{"formula": "cubic Ra2CeOsO6 (radium cerium osmium oxide)", "sg": "Fm-3m", "xc": "r2SCAN+U", "bulk elastic modulus [GPa]": 150}
{"formula": "inverse spinel MgFe2O4", "sg": "Imma", "xc": "BEEF-vdW", "bulk elastic modulus [GPa]": 154, "observed": "MgFe2O4 (spinel, Fd-3m): bulk modulus 170.5 GPa (300 K, powder XRD equation of state)"}
{"formula": "arsenopyrite-type RhSb2", "xc": "r2SCAN+rVV10", "bulk elastic modulus [GPa]": 119}
{"formula": "rhombohedral Zn2InCr3S8 (zinc indium chromium sulfide)", "sg": "R-3m", "xc": "r2SCAN", "bulk elastic modulus [GPa]": 89}
{"formula": "NbPd2Te3", "sg": "P21/m", "xc": "r2SCAN+rVV10", "bulk elastic modulus [GPa]": 38}
{"formula": "rhombohedral Mo3N2 (molybdenum nitride)", "sg": "R-3c", "xc": "PBEsol", "bulk elastic modulus [GPa]": 340}
{"formula": "tetragonal intermetallic CaHfPd6", "sg": "P4/mmm", "xc": "r2SCAN", "bulk elastic modulus [GPa]": 138}
{"formula": "trigonal intermetallic SrLa2", "sg": "P-3m1", "xc": "SevenNet-0 (machine-learned potential)", "bulk elastic modulus [GPa]": 21}